First-principles data

Q: What does r2SCAN+rVV10 give for tetragonal Sc2BC2 (space group I4/mmm)?
A: The volume per atom is 11.8 Å3/atom.

Task: estimate the r2SCAN result for orthorhombic BaRhSi (space group Pnma).
Answer: volume per atom 27.6 Å3/atom

Q: What does r2SCAN give for half-Heusler TiNiSi (pressurized to 15 GPa)?
A: The volume per atom is 13.2 Å3/atom.
In experiments on TiNiSi (Pnma) at ambient pressure, the volume is 13.19 Å³/atom (diffraction).

Task: estimate the PBEsol result for cubic LuBr2 (space group Fm-3m).
Answer: volume per atom 26.0 Å3/atom

Task: estimate the PBE result for rhombohedral LiBiO3 (space group R-3).
Answer: volume per atom 13.0 Å3/atom

Task: estimate the r2SCAN+rVV10 result for orthorhombic Li2B2O5 (space group P21212).
Answer: volume per atom 8.3 Å3/atom

Task: estimate the r2SCAN result for Li2ZrS3 (space group P-1).
Answer: volume per atom 17.8 Å3/atom

Q: What does r2SCAN give for RuSbAs (space group P21/c)?
A: The volume per atom is 19.1 Å3/atom.

Task: estimate the r2SCAN result for In2SbAs (space group P-4m2).
Answer: volume per atom 31.8 Å3/atom

Q: What does HSE06 give for tetragonal Li2HgSnSe4 (space group I-4)?
A: The volume per atom is 26.5 Å3/atom.

Task: estimate the rev-vdW-DF2 result for NiAs-type SnCu (space group P63/mmc).
Answer: volume per atom 19.3 Å3/atom
In the lab, SnCu (P63/mmc) shows a volume of 19.33 Å³/atom (diffraction).

Task: estimate the PBEsol result for tetragonal ordered In0.5Al0.5P (space group P-4m2) (uniaxially strained by -1.2% along [100]).
Answer: volume per atom 22.6 Å3/atom

Task: estimate the r2SCAN result for marcasite-type OsN2.
Answer: volume per atom 9.1 Å3/atom